{"compound": "RhZrLiSi", "space_group": "#216", "method": "PET-MAD-S 1.6 (machine-learned potential)", "remark": "without LO-TO splitting", "ω_max(Γ) [1/cm]": 383}
{"compound": "In4PAsSb2", "space_group": "#25", "system": "at 3 GPa", "method": "GGA-PBEsol", "remark": "without LO-TO splitting", "ω_max(Γ) [1/cm]": 304}
{"compound": "Co2TaSb2", "space_group": "#164", "method": "PET-OMat-S (machine-learned potential)", "remark": "without LO-TO splitting", "ω_max(Γ) [1/cm]": 232}
{"compound": "Ag3CdPt6", "space_group": "#6", "method": "GGA-PBEsol", "remark": "without LO-TO splitting", "ω_max(Γ) [1/cm]": 213}
{"compound": "GaInFeMn", "space_group": "#47", "method": "GGA-PBEsol", "remark": "without LO-TO splitting", "ω_max(Γ) [1/cm]": 251}
{"compound": "Zn2Ag5Mg", "space_group": "#139", "method": "PET-OMAD-S (machine-learned potential)", "remark": "without LO-TO splitting", "ω_max(Γ) [1/cm]": 261}
{"compound": "Ag2PtNiO4", "space_group": "#10", "system": "-3% uniaxial strain along [010]", "method": "PET-OMat-S (machine-learned potential)", "remark": "without LO-TO splitting", "ω_max(Γ) [1/cm]": 613}
{"compound": "InGa3N3As", "space_group": "P3m1", "method": "GGA-PBEsol", "remark": "without LO-TO splitting", "ω_max(Γ) [1/cm]": 618}
{"compound": "C15 TiCo2", "space_group": "Fd-3m", "system": "+5.4% shear strain between [001] and [110]", "method": "MEAM (force field)", "remark": "without LO-TO splitting", "ω_max(Γ) [1/cm]": 400}
{"compound": "PbGe2Si5", "space_group": "#8", "system": "on the lattice of Sn2PbSi5", "method": "PET-MAD-S 1.6 (machine-learned potential)", "remark": "without LO-TO splitting", "ω_max(Γ) [1/cm]": 431}
{"compound": "AlB2", "space_group": "#191", "experiment": "highest zone-centre phonon 980 cm⁻¹ (hexagonal AlB2-type, Raman scattering)", "method": "HSE", "remark": "doubtful: the k-mesh, or the interpolation on it, may be too coarse; without LO-TO splitting", "ω_max(Γ) [1/cm]": 995}
{"compound": "V2TaN3", "space_group": "#123", "system": "on the lattice of TaNb2N3", "method": "MACE-MPA-0 (machine-learned potential)", "remark": "without LO-TO splitting", "ω_max(Γ) [1/cm]": 447}
{"compound": "CrAl6Ca4O16", "space_group": "#82", "method": "r²SCAN", "remark": "without LO-TO splitting", "ω_max(Γ) [1/cm]": 957}
{"compound": "NaInSiF6", "space_group": "P312", "method": "GGA-PBEsol", "remark": "without LO-TO splitting", "ω_max(Γ) [1/cm]": 680}
{"compound": "Ba2HfS2Se2", "space_group": "I4/mmm", "method": "HSE", "remark": "without LO-TO splitting", "ω_max(Γ) [1/cm]": 345}
{"compound": "TaAlPb2O6", "space_group": "#123", "method": "GGA-PBEsol", "remark": "without LO-TO splitting", "ω_max(Γ) [1/cm]": 736}
{"compound": "RbBaTaS4", "space_group": "Pnma", "method": "r²SCAN+rVV10", "remark": "has imaginary modes; without LO-TO splitting", "ω_max(Γ) [1/cm]": 474}
{"compound": "GaMn2Ge", "space_group": "#107", "method": "PET-OMat-S (machine-learned potential)", "remark": "without LO-TO splitting", "ω_max(Γ) [1/cm]": 335}
{"compound": "TiHf2Ag", "space_group": "#123", "method": "r²SCAN", "remark": "without LO-TO splitting", "ω_max(Γ) [1/cm]": 236}
{"compound": "KCuTe", "space_group": "P63/mmc", "method": "r²SCAN", "remark": "without LO-TO splitting", "ω_max(Γ) [1/cm]": 178}
{"compound": "GaRhRuZr", "space_group": "#216", "method": "GGA-PBEsol", "remark": "without LO-TO splitting", "ω_max(Γ) [1/cm]": 215}
{"compound": "CuBr-IV", "space_group": "#129", "experiment": "CuBr (F-43m): highest zone-centre phonon 138 cm⁻¹ (single crystal, 80 K, Raman)", "method": "r²SCAN+rVV10", "remark": "without LO-TO splitting", "ω_max(Γ) [1/cm]": 172}
{"compound": "Al6ZnAg3", "space_group": "#164", "method": "PET-OMAD-S (machine-learned potential)", "remark": "without LO-TO splitting", "ω_max(Γ) [1/cm]": 348}
{"compound": "RbTlAg2Te2", "space_group": "P-3m1", "method": "PET-MAD-S 1.6 (machine-learned potential)", "remark": "without LO-TO splitting", "ω_max(Γ) [1/cm]": 134}